compound	space group	case	theory	result	lab value
ZnFe6Ge	No. 187	-	r2SCAN meta-GGA	energy above the convex hull 45 meV atom⁻¹; cohesive energy 4.18 eV atom⁻¹; density of states at the Fermi level 0.53 per eV per atom; unenhanced Sommerfeld coefficient γ 9.92 mJ/(mol K²); ρ 8.06 g/cm3	-
Fe4V3	No. 139	+2% biaxial strain in the (001) plane	PBEsol+DMFT	electronic heat capacity coefficient 119.70 mJ/(mol K²)	-
Ga3RhSr	No. 107	-	PBEsol+DMFT	electronic heat capacity coefficient 6.980 mJ/(mol K²)	-
BaAs2P	C2/m	-	r²SCAN+rVV10	C_V at 50 K 36.8 J/(mol K); C_V at 100 K 64.8 J/(mol K); C_V at 200 K 86.0 J/(mol K); C_V at 298 K 92.8 J/(mol K); C_V at 600 K 98.0 J/(mol K); C_V at 1000 K 99.2 J/(mol K)	-
B2 ScRu	Pm-3m	-	r2SCAN meta-GGA	mean linear expansion coefficient α at room temperature 8.659 ppm/°C; Grüneisen parameter at room temperature 1.627; constant-pressure heat capacity (Cp) at room temperature 48.46 J/(mol K); 298.15 K entropy 63.34 J/(mol K)	-
AlMnFe2	No. 107	-	r2SCAN meta-GGA	C_V at 50 K 15.6 J/(mol K); C_V at 100 K 50.0 J/(mol K); C_V at 200 K 80.8 J/(mol K); C_V at 298 K 90.4 J/(mol K); C_V at 600 K 97.2 J/(mol K); C_V at 1000 K 98.8 J/(mol K)	-
Cu3Ba4Si20	No. 223	-	r2SCAN meta-GGA	energy above the convex hull 0.0 meV atom⁻¹; cohesive energy 4.44 eV atom⁻¹; density of states at the Fermi level 0.37 per eV per atom; unenhanced Sommerfeld coefficient γ 23.2 mJ/(mol K²); ρ 3.92 g/cm3	-
La6RuGa2	P-62m	-	r2SCAN meta-GGA	energy above the convex hull 37 meV atom⁻¹; cohesive energy 4.36 eV atom⁻¹; density of states at the Fermi level 0.93 per eV per atom; unenhanced Sommerfeld coefficient γ 19.80 mJ/(mol K²); ρ 6.80 g/cm3	-
PdNi2	P-3m1	+0.75% biaxial strain in the (0001) plane	PBEsol+DMFT	electronic heat capacity coefficient 78.54 mJ/(mol K²)	-
Cr4Cu3LaO12	No. 204	-	r²SCAN+U, quasi-harmonic to first order, at constant pressure, with the electrons' part, if any	r2SCAN+U isobaric heat capacity at room temperature 374 J/(mol K)	-
PtRhBa	No. 74	-	r2SCAN meta-GGA	energy above the convex hull 32 meV atom⁻¹; cohesive energy 4.95 eV atom⁻¹; density of states at the Fermi level 0.49 per eV per atom; unenhanced Sommerfeld coefficient γ 3.45 mJ/(mol K²); ρ 11.68 g/cm3; energy of formation including the spin-orbit interaction -0.541 eV atom⁻¹	-
NiPr2BaO5	No. 71	-	r²SCAN+U	S_vib(50 K) 25.2 J/(mol K); S_vib(100 K) 74.7 J/(mol K); S_vib(200 K) 167.4 J/(mol K); S_vib(298 K) 238.5 J/(mol K); S_vib(600 K) 382.5 J/(mol K); S_vib(1000 K) 494.1 J/(mol K)	-
RhTa4Si	No. 124	-	r2SCAN meta-GGA	energy above the convex hull 98 meV atom⁻¹; cohesive energy 7.41 eV atom⁻¹; density of states at the Fermi level 1.01 per eV per atom; unenhanced Sommerfeld coefficient γ 14.28 mJ/(mol K²); ρ 14.25 g/cm3; energy of formation including the spin-orbit interaction -0.440 eV atom⁻¹	-
GaNi4Si	No. 26	-	r2SCAN meta-GGA	energy above the convex hull 0.0 meV atom⁻¹; cohesive energy 4.79 eV atom⁻¹; density of states at the Fermi level 0.34 per eV per atom; unenhanced Sommerfeld coefficient γ 4.86 mJ/(mol K²); ρ 8.36 g/cm3	-
SnGa3Au4Sr2	No. 115	-	r2SCAN meta-GGA	energy above the convex hull 4 meV atom⁻¹; cohesive energy 3.53 eV atom⁻¹; density of states at the Fermi level 0.39 per eV per atom; unenhanced Sommerfeld coefficient γ 9.1 mJ/(mol K²); ρ 9.62 g/cm3; energy of formation including the spin-orbit interaction -0.639 eV atom⁻¹	-
majindeite (Mo3Mg2O8)	-	-	r²SCAN+U	mean atomic volume V_at (T = 300 K) 11.08 Å³/atom; theoretical density at a temperature of 300 K 5.36 g/cm3; static bulk modulus B_0 174 GPa; modulus of hydrostatic compression at a temperature of 0 K 169 GPa; modulus of hydrostatic compression at a temperature of 300 K 168 GPa; heat capacity C_p at room temperature 234 J/(mol K)	volume 10.93 Å³/atom (293 K, diffraction)